First-principles data

According to r²SCAN+rVV10, WAsBi (I4/mmm) has a mean atomic volume of 22.5 Å3/atom.

According to r2SCAN meta-GGA, MgTi2N3 (Immm) has a mean atomic volume of 9.6 Å3/atom.

According to r2SCAN meta-GGA, Ca2GeSiN4 (I-4) has a mean atomic volume of 12.5 Å3/atom.

According to r2SCAN meta-GGA, Pb7S3Se4 (R3m) has a mean atomic volume of 28.2 Å3/atom.

According to r2SCAN meta-GGA, KNaMnH9 (Pnma) has a mean atomic volume of 9.3 Å3/atom.

At the DFT (PBEsol) level, LaPtAu2 (C2/c) (+0.8% uniaxial strain along [100]) shows a mean atomic volume of 21.1 Å3/atom.

At the r2SCAN meta-GGA level, CrSe (P63/mmc) (remark: not the ground state) shows a mean atomic volume of 19.3 Å3/atom. As measured, it has a volume of 17.69 Å³/atom (diffraction).

According to rev-vdW-DF2, Sn2Te3 (R-3m) (+1.2% biaxial strain in the (0001) plane) has a mean atomic volume of 32.0 Å3/atom.